Computed values

With r2SCAN meta-GGA, we obtain for a (001)-oriented copper(II) iodate surface (space group No. 4) (I termination above O and O, from the bulk band edges) a surface ionisation energy of 5.91 eV. With r2SCAN with HSE06 band edges, we obtain for Dy on Ba's site in Ba(NO3)Cl (space group Pnma) (remark: further charges may be stable) a zero-phonon line for hole capture in charge state -1 of 3.50 eV, a relaxation energy for hole capture in charge state -1 of 2.15 eV, a luminescence band maximum for radiative capture of a hole by the defect with charge -1 of 1.36 eV and a luminescence band width at room temperature for capture of a hole by the defect with charge -1 of 0.85 eV. With rVV10, we obtain for SiTeH2 (space group No. 8) (remark: doubtful) a lowest optical-branch frequency at the BZ center (negative for an imaginary mode) of 106.0 1/cm. With r2SCAN meta-GGA, we obtain for Cu2CdSiSe4 (space group I-42m) an rms vibrational amplitude of copper along a single axis at T = 298 K of 0.137 Å, an rms vibrational amplitude of cadmium along a single axis at T = 298 K of 0.130 Å, an rms vibrational amplitude of silicon along a single axis at T = 298 K of 0.092 Å and an rms vibrational amplitude of selenium along a single axis at T = 298 K of 0.102 Å. Calculations on PdLaGe2Si (space group No. 107) ((100) biaxial strain, ε = -2%) with HSE06 hybrid DFT yield a lowest optical-branch frequency at the BZ center (negative for an imaginary mode) of 98.02 1/cm. Calculations on MnCuP2S6 (space group No. 5) with r2SCAN+rVV10 shifted to the HSE06 gap yield a calculated absorption edge offset above E_g of 0.10 eV, an absorption threshold for vertical transitions at α = 10 μm⁻¹ of 1.17 eV and a theoretical maximum power conversion efficiency of a 0.5 μm thick solar cell from direct absorption of 28.3 %. With r2SCAN meta-GGA, we obtain for HfFe4Sn (space group F-43m) a 5d orbital population per Hf atom (occupied states) of 3.3, an occupied Hf 5d band centre relative to E_F of -2.40 eV, a 3d orbital population per Fe atom (occupied states) of 6.7, an occupied Fe 3d band centre relative to E_F of -2.43 eV, a 5s orbital population per Sn atom (occupied states) of 1.4 and an occupied Sn 5s band centre relative to E_F of -8.41 eV. Calculations on a neutral zirconium-site vacancy (13-fold site) in PdRuZr4 (space group No. 123) (24-atom host supercell) with optB88-vdW yield a density of electronic states g(E) within roughly 0.4 eV on either side of the Fermi level of 0.998 states/eV per atom. With r2SCAN meta-GGA, we obtain for ReZnSr2O6 (space group No. 87) a calculated density of 7.01 g/cm3. With a photodiode's simulation (drift-diffusion, with HSE06's gap and AMSET on r2SCAN's bands), we obtain for Sn2Ca6Sr3GeS12 (space group No. 25) a photodiode f_3dB of 8.28 GHz, a product of 3 dB bandwidth and QE of 8.09 GHz, a J_sat of 1939.7 A/cm² and a QE at 580 nm of 98 %. Calculations on W2InGaO8 (space group Imm2) with r2SCAN+rVV10 yield a ΔH_f of -2.05 eV/atom. With Ziman's formula (on r2SCAN's electron-phonon coupling, with PBEsol's spin-orbit correction), we obtain for tin sesquisulfide (space group No. 164) a r2SCAN phonon-limited temperature coefficient of resistivity α at room temperature with any correction for spin-orbit coupling of 0.350 % per K. Calculations on K2SiAsP (space group No. 46) (-2.4% uniaxial deformation along [001], cell otherwise fixed) with r2SCAN meta-GGA yield a strain-induced change in total energy of 2.235 meV per atom and a uniaxial stress σ (positive in tension) of -1.049 GPa. Experimentally, YNiAl4 (Cmcm) has a formation enthalpy of -0.5649 eV/atom (high-temperature direct synthesis calorimetry). Calculations on YNiAl4 (space group Cmcm) with r2SCAN meta-GGA yield a ΔH_f of -0.58 eV/atom. With r2SCAN meta-GGA, we obtain for Cu2AuZn5 (space group Fmmm) a density of states at the Fermi level of 0.22 per eV per atom. With r2SCAN meta-GGA, we obtain for a-SiO2-Ta2O5-Y2O3 (29.7 mol% Ta2O5 and 8.3 mol% Y2O3, balance SiO2) (remark: a learned potential made the glass) a ΔE_f of -3.017 eV/atom.